Calculated properties

Experiment gives In0.2Al0.8N (alloy, P63mc) a band gap of 4.44 eV (film, in the basal plane, 300 K, spectroscopic ellipsometry). When ordered In0.2Al0.8N (#166) ((0001) biaxial strain, ε∥ = +1.6%, ε⊥ = 0) is calculated with HSE06 hybrid DFT, the calculated energy band gap is 3.99 eV. When Co2GaBiO6 (#146) is calculated with rSCAN (remark: not the ground state), the calculated energy band gap is 0.00 eV. When MgNb2Ir3Sb3 (#9) is calculated with HSE06 hybrid DFT, the calculated energy band gap is 1.25 eV. We ran HSE06 hybrid DFT on C2H8AgAsF6N2 (#62) and found that its calculated energy band gap is 4.16 eV. We ran PBE0 on Au2CdSiSe4 (#121) and found that its calculated energy band gap is 1.06 eV. We ran HSE06 hybrid DFT on Cu3Zn (P4/mmm) and found that its calculated energy band gap is 0.00 eV. When RbF (Fm-3m) is measured, the band gap is 10.3 eV (rock salt, mostly low-temperature values). We ran GGA-PBEsol on B1 RbF and found that its calculated energy band gap is 5.62 eV. We ran r2SCAN meta-GGA on CsRbCaMgSb2 (#6) (2/2 superlattice) and found that its calculated energy band gap is 1.60 eV. When a sheet of Co2AsTe2 (two layers, turned 180°, Te over Te) is calculated with rVV10, the calculated energy band gap is 0.00 eV. We ran r2SCAN meta-GGA on Ca5Ge3 (I4/mcm) and found that its calculated energy band gap is 0.00 eV. We ran HSE06 hybrid DFT on La2PdCuGe2 (#187) (uniaxially strained by +0.8% along [1-100]) and found that its calculated energy band gap is 0.00 eV. When Mg2InPN4 (Pmn21) is calculated with HSE06 hybrid DFT, the calculated energy band gap is 3.21 eV. When TiSb2 (#140) is calculated with r2SCAN meta-GGA, the calculated energy band gap is 0.00 eV. When AgIr2O6 (#162) is calculated with HSE06 hybrid DFT, the calculated energy band gap is 0.00 eV. When ordered Mg0.4Hg0.6Se0.8Te0.2 (#44) is calculated with r2SCAN meta-GGA, the calculated energy band gap is 0.29 eV. When ordered Mg0.25Zn0.75Pd (#123) is calculated with r2SCAN meta-GGA, the calculated energy band gap is 0.00 eV. Experimentally, BiTaO4 (phase not stated) has a band gap of 2.7 eV. When BiTaO4 (I41/amd) is calculated with DD-PBE0, the calculated energy band gap is 4.37 eV. We ran HSE06 hybrid DFT on RbCuSe4 (#19) and found that its calculated energy band gap is 1.84 eV. Experimentally, Cs2ZnGe3S8 (phase not stated) has a band gap of 3.32 eV. When Cs2ZnGe3S8 (P21/c) (on the r2SCAN+rVV10 structure) is calculated with HSE06 with spin-orbit coupling (remark: it relaxed far from the starting structure), the calculated energy band gap is 3.20 eV. We ran r2SCAN meta-GGA on ZrTi4VN6 (R3) and found that its calculated energy band gap is 0.00 eV. When Cr2B (tetragonal, I4/mcm) at ambient pressure is measured, the band gap is 0 eV (metallic, no gap). We ran r2SCAN meta-GGA on tetragonal Cr2B (at a pressure of 3 GPa) and found that its calculated energy band gap is 0.00 eV. We ran HSE06 hybrid DFT on Cu4GeP8 (#88) and found that its calculated energy band gap is 1.85 eV. When SrZnSn (#194) is calculated with r2SCAN meta-GGA, the calculated energy band gap is 0.00 eV. When C7H8BrCuNO (#2) is calculated with HSE06 hybrid DFT, the calculated energy band gap is 3.51 eV. When W3TaS6Te2 (Imm2) is calculated with rVV10, the calculated energy band gap is 0.00 eV. We ran HSE06 hybrid DFT on YAgOSe (#129) and found that its calculated energy band gap is 2.01 eV. We ran HSE06 hybrid DFT on Sc2PtGe2 (#127) and found that its calculated energy band gap is 0.00 eV. Experiment gives ZnS (F-43m) a band gap of 3.7 eV (zinc blende). When zinc-blende ZnS (F-43m) is calculated with HSE06 hybrid DFT, the calculated energy band gap is 3.43 eV. When Cs2MnF4 (#69) is calculated with HSE06 hybrid DFT, the calculated energy band gap is 5.25 eV. We ran rVV10 on RhSi4O10 (#130) and found that its calculated energy band gap is 0.75 eV. We ran HSE06+D3(BJ) on Ga2S2Se (#166) (at the lattice parameters of Sc2S2Se) and found that its calculated energy band gap is 0.56 eV. When LiNbO3 (R3c) is measured, the optical gap is 3.9 eV (single crystal, 298 K, approximate, absorption edge near 320 nm, undoped, unreduced). We ran GW (G0W0@HSE06) on ferroelectric LiNbO3 (R3c) and found that its calculated energy band gap is 5.57 eV.